DFT results

SrLaAgTe3 (Pnma) was studied in r2SCAN+rVV10, where its electrons per atom (filled shells, Ag 4d) equals 9.9, its band centre from the valence band top (filled shells, Ag 4d) equals -4.39 eV, its electrons per atom (filled shells, La 5d) equals 1.9, its electrons per atom (filled shells, La 4f) equals 0.2, its band centre from the valence band top (filled shells, La 4f) equals -1.30 eV and its electrons per atom (filled shells, Te 5s) equals 1.8.
V6InSb (Pm-3) was studied in HSE06, where its lowest optical phonon at the zone centre (negative if imaginary) equals 93.02 cm⁻¹.
SrLaGa3O7 (Cmm2) (at a temperature of 300 K) was studied in r2SCAN, where its lattice thermal conductivity (a) equals 1.6 W/(m K), its lattice thermal conductivity (b) equals 1.5 W/(m K) and its lattice thermal conductivity (c) equals 1.4 W/(m K).
an InTe (100)/ferroelectric orthorhombic ZrO2 (100) stack was studied in r2SCAN+rVV10 (remark: this method failed a lab check: work of separation), where its work of separation equals 0.558 J/m².
stibnite antimony sulfide (Pnma) was studied in MS2, where its elastic constant C33 equals 42.1 GPa, its elastic constant C44 equals 29.9 GPa and its elastic constant C66 equals 8.4 GPa.
Within PBEsol, Rb2Pt3S4 (Fmmm) (under biaxial strain of -2% in the (001) plane) (remark: without LO-TO splitting) is found to have a highest zone-center phonon of 390 cm⁻¹.
Within r2SCAN, Hf3TiP4 (P-6m2) (P-6m2 ordering, 50% unlike pairs) is found to have a calculated band gap of 0.00 eV.
Co2CrSi Heusler alloy was studied in r2SCAN, where its elastic constant (C11) equals 326 GPa, its elastic constant (C12) equals 205 GPa and its elastic constant (C44) equals 174 GPa.
Within r2SCAN+rVV10, C16H18CuO10 (P-1) is found to have a formation energy of -0.52 eV per atom.
a film of a-Y0.9Ba0.1O0.88N0.38 on 4H-SiC was studied in r2SCAN with hybrid band edges (remark: a learned potential made the glass; this method failed a lab check: barrier for electrons), where its electron barrier equals -0.106 eV.
BaPt(AsO4)2 (C2/m) was studied in r2SCAN, where its electron Frohlich coupling equals 4.94, its electron polaron binding equals 197 meV and its mean longitudinal polar phonon equals 37 meV.
Within MACE-MPA-0 (machine-learned potential), Co2Ag (P-3m1) is found to have a formation energy of 0.23 eV per atom.
Within r2SCAN shifted to the HSE06 gap, SrRhNpO6 (P-31c) is found to have a refractive index at 589 nm (across c) of 3.25 and a refractive index at 589 nm (along c) of 2.18.
As measured, BiVO4 (I41/amd) has a volume of 14.63 Å³/atom (diffraction). tetragonal zircon BiVO4 (I41/amd) was studied in r2SCAN, where its volume equals 14.4 Å³ per atom.
Within r2SCAN, Sr4ZnIn (P4/mmm) (uniaxial strain ε = +1.2% along [001]) is found to have a density of states within about 0.2 eV of the Fermi level of 0.779 states/eV per atom, an energy relative to the unstrained cell of 0.526 meV/atom and a uniaxial stress, positive in tension of 0.300 GPa.
Ba2PtIn7 (P-4m2) was studied in r2SCAN, where its states at the Fermi level equals 0.44 per eV per atom.
Within r2SCAN + SOC, ZrFe2CP (Cmcm) is found to have an orbital moments (spins along b, Fe) of 0.047 μB.
The (110) surface of SrGeF6 (Fm-3m) (11.9 Å film) was studied in r2SCAN, where its surface electron affinity equals 2.72 eV.
Within r2SCAN, CaCuP2O7 (P-1) is found to have a calculated band gap of 1.87 eV.
Within r2SCAN, La5Pd5Ag2 (C2/m) is found to have an electrons per atom (filled shells, Ag 4d) of 9.7 and a band centre from the Fermi level (filled shells, Ag 4d) of -5.37 eV.
Within r2SCAN, Ba2TiRuO6 (Fm-3m) is found to have a formation energy of -2.73 eV per atom.
VO2 (Cc) was studied in HSE06, where its sizes of the largest moments within atomic spheres (V) equals 0.80 μB.
Cs2RbPu3F12 (R-3m) was studied in r2SCAN+U, where its field gradient Vzz (Cs) equals 0.11 ×10²¹ V/m², its field gradient's asymmetry (Cs) equals 0.00, its quadrupole coupling size (Cs) equals 0.0092 MHz, its highest NQR line (Cs) equals 0.002 MHz, its field gradient Vzz (Rb) equals 4.95 ×10²¹ V/m² and its field gradient's asymmetry (Rb) equals 0.00.
Within AFQMC, As4Se4IBr3 (Cm) is found to have a cohesive energy of 2.584 eV/atom.
Within r2SCAN with HSE06 band edges, Cl incorporated on the O sublattice in zinc metavanadate (Pbcn) (8d site (0.08, 0.12, 0.6)) is found to have a unpaired electrons (charge +1) of 0.00 and a unpaired electrons (charge 0) of 1.
Within r2SCAN, YBi7Ti6O24 (P1) is found to have a formation energy of -2.47 eV per atom.
CsScTe2 (P6_3/mmc) was studied in PBEsol, where its lowest optical phonon at the zone centre (negative if imaginary) equals 31.85 cm⁻¹.
Within r2SCAN, MnTi2Se2S2 (C2/m) is found to have an elastic constant (C44) of 39.5 GPa, an elastic constant (C55) of 33.6 GPa, an elastic constant (C66) of 46.2 GPa, an elastic constant (C15) of -1.9 GPa, an elastic constant (C25) of -1.9 GPa and an elastic constant (C35) of -8.5 GPa.
Ag2HgSnS4 (I-42m) was studied in r2SCAN+rVV10 shifted to the HSE06 gap, where its calculated onset above band gap equals 0.01 eV, its onset of direct absorption at 10 per μm equals 2.26 eV, its direct absorption at 589 nm equals 8.9 per μm and its efficiency of an ideal solar cell 0.5 μm thick by direct absorption equals 30.2 %.
Within r2SCAN, K2LaSb3O10 (P23) is found to have a bulk modulus of 104 GPa.
Within r2SCAN, RbK3(TeO3)2 (P321) is found to have an electron mass (in the ab plane) of 0.99 m_e and an electron mass (along c) of 1.8 m_e.
Rh2ZrSn (I4/mmm) was studied in r2SCAN, where its shear modulus equals 67.5 GPa, its Young's modulus equals 181 GPa, its Poisson ratio equals 0.34, its density equals 10.2 g/cm³, its hydrostatic bulk modulus equals 188 GPa and its universal anisotropy index equals 0.72.